Ti$_3$Fe$_3$AlSb$_3$ in Imm2, (100) face, without spin polarization by DFT (r2SCAN) -> surface energy 1.6 J/m2
Ge$_4$Si$_5$C$_3$ in P3m1, +1.6% (0001) biaxial strain by r2SCAN-L -> density of states within about 0.4 eV of the Fermi level 0.091 states/eV per atom
InGa$_4$Bi in P6/mmm by DFT (r2SCAN) -> absorption of a small sphere in water (400 to 700 nm) 6.7 μm²/μm³, absorption of a small sphere in water (700 to 1350 nm) 2.0 μm²/μm³
Y$_2$W$_2$O$_7$ in R3m by DFT (r2SCAN) -> density 8.10 g/cm³, energy above competing phases 172 meV/atom, cohesive energy 6.82 eV/atom, states at Fermi level 0.24 per eV per atom
ZrTe in P-6m2, +2.4% biaxial strain in the (10-10) plane by rev-vdW-DF2 -> lowest optical phonon at the zone centre (negative if imaginary) 186.9 cm⁻¹
Sr$_2$Cu$_2$SbAs in P$\bar{6}$m2, 121Sb Mössbauer parameters by DFT (r2SCAN) -> isomer shift against InSb (Sb) 2.09 mm/s, quadrupole coupling (Sb) 0.14 mm/s, field gradient Vzz (Sb) -0.33 ×10²¹ V/m², field gradient's asymmetry (Sb) 0.00
Mo2Ru3 in P3m1, +1.5% uniaxial strain along [0001], other dimensions held by DFT (r2SCAN) -> calculated band gap 0.0 eV
CaNiRh2C in P4/mmm by DFT (r2SCAN) -> nearest neighbours (Ni–C) 1.96 Å, nearest neighbours (Rh–C) 2.07 Å, nearest neighbours (Ca–Rh) 2.85 Å
NbWFe$_4$ in P6$_3$mc, double counting: fixed, bands: r2scan, kelvin: 600 by r2SCAN+DMFT at 600 K with a fixed double counting -> magnetic ions' share of the states at the poorer edge of the gap by DMFT, taken as 0 if there is no gap or a wide band sets it 0.00 %
Na$_3$TlO$_2$ in Pnma by DFT (r2SCAN) -> rms displacement along one axis at 0 K (Na) 0.066 Å, rms displacement along one axis at 0 K (Tl) 0.035 Å, rms displacement along one axis at 0 K (O) 0.064 Å
Mg$_2$MnPuO$_6$ in R3 by r2SCAN+U -> electron mass (in the ab plane) 2.8 m_e, electron mass (along c) 1.0 m_e
La$_2$Ge$_2$Bi in Cmmm by r2SCAN+rVV10 -> absorption of a small sphere in water (400 to 700 nm) 13 μm²/μm³, absorption of a small sphere in water (700 to 1350 nm) 5.5 μm²/μm³
monoclinic thallium silver beryllium bromide TlAgBeBr4 in P21/m by r2SCAN+rVV10 -> formation energy -0.9 eV/atom
Cs$_4$Hg$_3$Zn$_3$Sn$_2$Se$_{12}$ in C2/c, temperature: 300 by Boltzmann equation in PET-MAD, on a structure that the potential relaxed and DFT didn't -> share of the lattice thermal conductivity that is tunnelling between modes at 300 K by the Boltzmann equation in a learned potential 36.65 %, share of the heat-carrying phonons' scattering that is by four-phonon collisions at 300 K by the Boltzmann equation in a learned potential 15.6 %, free path beyond which half of the heat is carried at 300 K by the Boltzmann equation in a learned potential 39.7 nm, lattice thermal conductivity along a at 300 K by the Boltzmann equation in a learned potential 0.42 W/(m K), lattice thermal conductivity along b at 300 K by the Boltzmann equation in a learned potential 0.44 W/(m K), lattice thermal conductivity along c at 300 K by the Boltzmann equation in a learned potential 0.28 W/(m K)
BaGeTeO$_6$ in P312, chromium substitutional on tellurium by r2SCAN with HSE06 band edges -> zero phonon line (electron capture at charge 0) 2.57 eV, relaxation energy (electron capture at charge 0) 0.87 eV, mean phonon energy (electron capture at charge 0) 71 meV, lower bound on the Huang Rhys factor (electron capture at charge 0) 12.2, classical barrier to nonradiative capture (electron capture at charge 0) 0.84 eV, emission peak if radiative (electron capture at charge 0) 1.70 eV
NiPt3 in Pmm2 by DFT (r2SCAN) -> sizes of spin moments (with spin-orbit coupling, Ni) 1.09 μB, net spin moment (with spin-orbit coupling) 1.65 μB per formula unit
ScZrIr in Pnma by DFT (r2SCAN) -> quadrupole coupling size (Zr) 12.2 MHz, highest NQR line (Zr) 3.39 MHz
RbVI3 in P63cm by r2SCAN+U+rVV10 -> energy above hull 2 meV/atom, density 4.58 g/cm³, formation energy with spin-orbit coupling -1.129 eV/atom
Nb4AlSiC2 in P-6m2 by DFT (r2SCAN) -> bulk modulus 196 GPa
NaYPaS$_4$ in Imma by r2SCAN+rVV10 -> magnetic moment 0.1 μB/atom
Ca$_6$HfO$_8$ in Fm$\bar{3}$m, calcium self-interstitial by r2SCAN with HSE06 band edges (remark: further charges may be stable) -> unpaired electrons (charge +2) 0.00, unpaired electrons (charge +1) 1
Zr$_2$MoCu in P4/mmm by DFT (PBEsol) -> density of states within about 0.2 eV of the Fermi level 0.871 states/eV per atom, mean Fermi velocity 3.670 10⁵ m/s
Li$_2$CuPa$_2$S$_6$ in C2/m by DFT (r2SCAN) -> formation energy -1.5 eV/atom
Gd$_2$Zn$_{17}$ in P6$_3$/mmc by DFT (r2SCAN) -> volume 16 Å³/atom [observed: Gd2Zn17 (R-3m): volume = 16.19 Å³/atom (diffraction)]
Pd$_5$Cu$_2$Ag in I4/mmm by DFT (r2SCAN) -> reflectance (450 nm) 61 %, reflectance (550 nm) 64 %, reflectance (633 nm) 67 %, reflectance (650 nm) 67 %
Tl2ZrS3 in P21/m by r2SCAN+rVV10 -> isochoric specific heat at 298 K 0.237 J/(g K)
RbYS$_2$ in R$\bar{3}$m, yttrium vacancy, growth conditions giving the lowest defect formation energy by r2SCAN+rVV10 with HSE06 band edges (remark: further charges may be stable) -> formation energy with Fermi level in mid gap 2.92 eV
CaZn$_2$Al$_2$ in I4/mmm, (110) face by DFT (r2SCAN) -> work function 3.9 eV
MgPd$_2$Ag$_3$ in P6/mmm by hybrid DFT (HSE06) -> volume 19 Å³/atom
ordered In$_{0.6}$Al$_{0.4}$P in I$\bar{4}$m2, +2% biaxial strain parallel to (001), zero out-of-plane strain by HISS -> calculated smallest direct gap 2.303 eV [observed: In0.6Al0.4P (alloy, P63mc): band gap = 2.23 eV (nanostructure, 300 K, photoluminescence)]
Ba$_3$Mg$_4$Au$_4$ in Immm by DFT (LDA) (remark: doubtful: it includes the strain energy of another functional's geometry) -> formation energy -0.6 eV/atom
MnCo in Cm by DFT (r2SCAN) -> density 7.73 g/cm³